According to MACE-MPA-0 (machine-learned potential), altaite (PbTe) (-1% (110) biaxial strain) has an average volume per atom of 34.9 Å^3/atom. Experimentally, unstrained PbTe (Fm-3m) has a volume of 33.73 Å³/atom (diffraction).